Simulation summary

According to DFT (PBEsol), a Lu2S2Te(010) slab (Immm) (slab thickness = 5.2 Å) has a surface electron affinity of 3.35 eV.
According to r2SCAN and HSE06, BaNb(PO4)2 (C2/m) has a strongest infrared line of 931 cm-1, a strongest infrared line's intensity of 3443 km/mol, a total infrared intensity of 12129 km/mol and a highest polar longitudinal frequency of 1186 cm-1.
At the r2SCAN+rVV10 level, Cu2As2Se5 (C2/m) (at 300 K) (remark: metallic, and in good metals electrons carry most of the heat; the lattice part leaves out scattering by electrons, so may be too high) shows a lattice thermal conductivity of 1.1 W/(m K), an isotopically pure lattice thermal conductivity of 1.1 W/(m K), a lattice thermal conductivity in 100 nm grains of 0.92 W/(m K), a lattice thermal diffusivity of 0.64 mm²/s, an isochoric heat capacity of 1.72 MJ/(m³ K) and a heat capacity weighted anharmonic linewidth percent of frequency of 6.7.
At the r2SCAN with HSE06 band edges level, zinc on the sulfur site in Sr2ZnS3 (Pnma) (Wyckoff 4c, x = 0.01, y = 0.25, z = 0.4) shows a transition level above valence band (+2/+1) of 1.45 eV, a transition level below conduction band (+2/+1) of 1.93 eV, a transition level above valence band (+1/0) of 1.98 eV, a transition level below conduction band (+1/0) of 1.40 eV, a transition level above valence band (0/-1) of 2.80 eV and a transition level below conduction band (0/-1) of 0.58 eV.
At the r2SCAN meta-GGA level, BaMg3GeN4 (Cm) (remark: signs depend on the cell's orientation) shows a Pockels coefficient (r42) of 0.97 pm/V, a Pockels coefficient (r23) of -0.87 pm/V, a Pockels coefficient (r11) of -0.28 pm/V and a Pockels coefficient (r33) of 0.23 pm/V.
According to r2SCAN+rVV10, amorphous AlSiScOxNy (Al:Si:Sc = 60:25:15, O:N = 50:50) (remark: a learned potential made the glass) has an electronic dielectric constant of 3.80 and a static dielectric constant of 11.1.
At the r2SCAN+rVV10 level, ScPSe3S (P-1) shows a field gradient Vzz (Sc) of 1.51 ×10²¹ V/m², a field gradient's asymmetry (Sc) of 0.61, a quadrupole coupling size (Sc) of 8.05 MHz, a highest NQR line (Sc) of 1.66 MHz, a field gradient Vzz (P) of -1.23 ×10²¹ V/m² and a field gradient's asymmetry (P) of 0.24.
According to r2SCAN meta-GGA, La8CuGe5 (I-4) has a resistivity times mean free path along worst axis of 130 ×10⁻¹⁶ Ω m².
According to HSE06 hybrid DFT, C11H15CuN3O5 (P-1) has a sizes of the largest moments within atomic spheres (Cu) of 0.73 μB.
According to r2SCAN meta-GGA, IrPt (P4/mmm) has a volume of 14.7 Å³/atom.
According to r2SCAN+rVV10, C15H10ClFO3S (P-1) has an electrons per atom (filled shells, S 3p) of 1.6, a band centre from the valence band top (filled shells, S 3p) of -7.30 eV, an electrons per atom (filled shells, Cl 3p) of 5.1, a band centre from the valence band top (filled shells, Cl 3p) of -3.03 eV, an electrons per atom (filled shells, F 2p) of 5.2 and a band centre from the valence band top (filled shells, F 2p) of -5.94 eV.
According to r2SCAN meta-GGA, ScIn2S4 (Imma) (remark: without LO-TO splitting) has a highest zone-center phonon of 307 cm-1.
According to r2SCAN+rVV10, CdAl2Br8 (C2/m) has a nearest neighbours (Al–Br) of 2.26 Å and a nearest neighbours (Cd–Br) of 2.77 Å.
According to HSE06 hybrid DFT, CoCu5 (Cmmm) (at a pressure of 5 GPa) has a density of states within about 0.2 eV of the Fermi level of 0.239 states/eV per atom, a spin polarisation near the Fermi level of -0.18 % and a largest spin moment on one atom of 1.979 μB.
At the r2SCAN+rVV10 level, BiSn3S6 (P21/m) shows a states at the Fermi level of 0.23 per eV per atom.
According to r2SCAN meta-GGA, V2AlC MAX phase (P63/mmc) has a zero point swelling of 0.67 % of volume, a volume at 300 K of 11.94 Å³/atom, a density at 300 K of 4.90 g/cm³, a static bulk modulus of 185 GPa, a bulk modulus at 0 K of 181 GPa and a bulk modulus at 300 K of 178 GPa. Measurements on it find a density of 4.8 g/cm³ (211 MAX phase) and a bulk modulus of 201 GPa (powder, synchrotron X-ray diffraction in diamond-anvil cell).
At the r2SCAN+rVV10 with HSE06 band edges level, a hexagonal BN(0001)/ZrCoBi(110) heterostructure shows a valence offset (film less substrate) of -2.85 eV and a conduction offset (film less substrate) of 1.38 eV.
At the HSE06 with spin–orbit coupling level, BaAgAs (P63/mmc) shows a undoped conductivity over relaxation time (300 K) of 2.2e-06 ×10¹⁸ per Ω m s, a undoped conductivity over relaxation time (600 K) of 0.0058 ×10¹⁸ per Ω m s and a undoped conductivity over relaxation time (900 K) of 0.12 ×10¹⁸ per Ω m s.
At the r2SCAN+SOC level, neutral interstitial bismuth in Pd3Bi2S2 (I213) (28-atom supercell, elemental reference states) (remark: doubtful: it includes the strain energy of another functional's geometry) shows a formation energy of 2.98 eV.
At the r2SCAN shifted to the HSE06 gap level, Gd4ZrO4Se4 (C2/m) shows a refractive index at long wavelengths of 2.52, an electronic permittivity of 6.37, a refractive index at 589 nm of 2.84, a birefringence at long wavelengths of 0.361, a birefringence at 589 nm of 0.716 and an onset of direct absorption at 1 per μm of 1.90 eV.
According to r2SCAN+U, In2V2O7 (Cm) has an other spins edge below the valence band top of 2.43 eV and an other spins edge above the conduction band bottom of 0.90 eV.
At the r2SCAN+rVV10 with HSE06 band edges level, cadmium on the magnesium site in MgCd7Te8 (F-43m) (at the allowed chemical potentials that minimize its formation energy) shows a formation energy with Fermi level in mid gap of -0.01 eV.
According to r2SCAN meta-GGA, TiPtSi (F-43m) has a Poisson's ratio (Hill average) of 0.312, a longitudinal speed of sound in a polycrystal of 5.651 km/s, a transverse speed of sound in a polycrystal of 2.956 km/s and an elastic Debye temperature of 383.9 K.
According to r2SCAN+rVV10, Cs2Sn3Cl8 (C2/m) has a mean Bader charge (Cs) of 0.88 e, a mean Bader charge (Sn) of 1.31 e and a mean Bader charge (Cl) of -0.71 e.
According to r2SCAN+rVV10 with HSE06 band edges, a RbAu(110)/InN(11-20) heterostructure has a valence offset (film less substrate) of 1.26 eV and a conduction offset (film less substrate) of 0.76 eV.
At the r2SCAN+rVV10 and r2SCAN level, C14H8Ag2N8 (P-1) shows an electron Frohlich coupling of 4.32, an electron polaron binding of 82 meV, an electron polaron mass of 3.8 m_e, a hole Frohlich coupling of 5.79 and a mean longitudinal polar phonon of 18 meV.
According to r2SCAN meta-GGA, GdVO4 (I41/amd) has a bulk over shear modulus of 2.76, a longitudinal sound speed of 6.03 km/s, a transverse sound speed of 2.98 km/s, a mean sound speed of 3.34 km/s, a Debye temperature of 415 K and a minimum lattice thermal conductivity of 1.2 W/(m K).
At the r2SCAN meta-GGA level, La2RhCu3Sb4 (P-4m2) shows a permittivity at 633 nm (ε1) of -1.8 and a permittivity at 633 nm (ε2) of 17.
According to r2SCAN meta-GGA, RbCdInF6 (Imma) has a hole mass (along a) of 1.0 m_e, a hole mass (along c) of 3.8 m_e and a hole mass (along b) of 5.8 m_e.
At the r2SCAN with spin–orbit coupling level, holes in BiCuO2 (C2/m) (remark: The undoped crystal's own electrons and holes change the coefficient by 10 μV/K or more up to 10¹⁹ per cm³ at 900 K, and the second set's often at heavier doping and lower temperature too. Those values, of which some even have their sign reversed, hang on the gap, and on giving electrons and holes the same relaxation time. r2SCAN usually makes a gap too narrow. HSE06 gives these bands a gap of 1.86 eV) shows a Seebeck coefficient at 600 K (doping 1e+18 per cm³) of 795 μV/K, a Seebeck coefficient at 600 K (doping 1e+19 per cm³) of 601 μV/K, a Seebeck coefficient at 600 K (doping 1e+20 per cm³) of 403 μV/K and a Seebeck coefficient at 600 K (doping 1e+21 per cm³) of 205 μV/K.
At the r2SCAN meta-GGA level, CaAg4F6 (P1) shows an electrons per atom (filled shells, Ag 4d) of 9.9, a band centre from the valence band top (filled shells, Ag 4d) of -1.33 eV, an electrons per atom (filled shells, F 2p) of 5.7 and a band centre from the valence band top (filled shells, F 2p) of -3.50 eV.
According to r2SCAN+rVV10, ZnPo (P63mc) has an energy above hull of 7 meV/atom, a cohesive energy of 2.33 eV/atom, a density of 7.33 g/cm³ and a formation energy with spin-orbit coupling of -0.164 eV/atom. Measurements on ZnPo (sphalerite, F-43m) find a density of 7.2 g/cm³.